Calculated properties

Within r2SCAN, Ac3Al2S7 in P63 is found to have a ρ of 5.28 g/cc, a formation energy ΔE$_{cp}$ relative to the most competing phases of 80 meV atom⁻¹, a cohesive energy of the solid of 5.20 eV/atom and an electronic density of states at the Fermi level N(E$_{F}$) of 0.10 per eV per atom.

Sc$_{2}$NCl in R-3m was studied in r2SCAN, where its magnetization M equals 0.0 μB per atom.

Within DD-r2SCANH with spin-orbit coupling, Li2AuPSe4 in I-4 is found to have an excess of the smallest direct bandgap over the fundamental bandgap at the DD-r2SCANH level of 0.00 eV.

Ba(OH)F in Imm2 was studied in DD-r2SCANH with spin-orbit coupling, where its calculated band gap equals 8.8 eV.

Within r2SCAN+rVV10, CdInGaTe$_{4}$ in I-4 is found to have an atomic volume of 33 Å3/atom.

Within r2SCAN+rVV10, Bi$_{2}$MgTe$_{4}$ in P3m1 is found to have a ρ of 6.53 g/cc, a formation energy ΔE$_{cp}$ relative to the most competing phases of 63 meV atom⁻¹ and a cohesive energy of the solid of 2.84 eV/atom.

Rb$_{2}$Ba$_{2}$U$_{2}$O$_{9}$ in C2 was studied in HSE06, where its calculated minimum direct band gap equals 3.84 eV.

Ba$_{2}$LaBiO$_{6}$ in Fm-3m was studied in r2SCANh, where its calculated band gap equals 3.8 eV. When Ba2LaBiO6 (C2/m) is measured, the band gap is 1.6 eV (optical absorption).

SrIr$_{2}$Ge$_{2}$ in P4/nmm was studied in r2SCAN, where its atomic volume equals 19 Å3/atom.

Cs$_{16}$Lu$_{5}$Al$_{11}$O$_{32}$ in P1 was studied in HSE06, where its formation energy equals -2.6 eV/atom.

Li21Nb3Rh2Te4 in P4/nmm (wavelength: 633, thickness: 10) was studied in r2SCAN, where its b* color value (+ yellow, − blue) equals 8, its metric chroma (C*) equals 17, its integrated solar absorptance A$_{sol}$ of an optically flat surface equals 46 %, its daylight transmittance at a film thickness of 10 nm equals 66 %, its width of the photon-energy range with indefinite permittivity equals 0.00 eV and its reflectivity difference ΔR between polarisations at λ = 633 nm equals 6 points.

Within PBE+D3(BJ), a 2D form of alpha-TiCl$_{3}$ (2-layer-thick film) is found to have a cleaving energy of 0.2 J m⁻².

TaNbC2 in P4/nmm (2 + 2 superlattice) was studied in WC, where its calculated band gap equals 0.0 eV.

Within r2SCAN+rVV10, from the optical spectrum, Hf$_{2}$NF$_{2}$ in P-3m1 is found to have a free-carrier plasma frequency ω$_{p}$ of 5.71 eV.

AgMgF$_{5}$ in P-1 was studied in r2SCAN, where its calculated band gap equals 1.6 eV.

Rb2Sn2O3 in P21 was studied in r2SCAN+rVV10, where its formation energy equals -1.6 eV/atom.

Within HSE06, YPTe in Pnma is found to have a calculated band gap of 0.5 eV.

LaAg2 in Imma was studied in PBE, where its formation energy equals -0.3 eV/atom.

Within r2SCAN+rVV10, ZrTi$_{2}$S$_{6}$ in C2/m (treated as non-magnetic) is found to have a formation energy of -1.6 eV/atom.

Ta$_{2}$NbB$_{4}$S$_{2}$ in P3m1 was studied in r2SCAN+rVV10, where its atomic volume equals 12 Å3/atom.

Within HSE06, CsSrI$_{3}$ in Cmcm is found to have a calculated band gap of 4.8 eV.

Within r2SCAN, ordered Cs$_{0.5}$Rb$_{0.5}$Se in Imm2 is found to have a formation energy of -1.1 eV/atom.

CdSnS$_{2}$ in P-4m2 was studied in rev-vdW-DF2, where its m$_{h}$* (harmonic average over directions) equals 0.801 mₑ.

Th$_{3}$ScPb$_{3}$Bi in R3m was studied in r2SCAN, where its atomic volume equals 32 Å3/atom.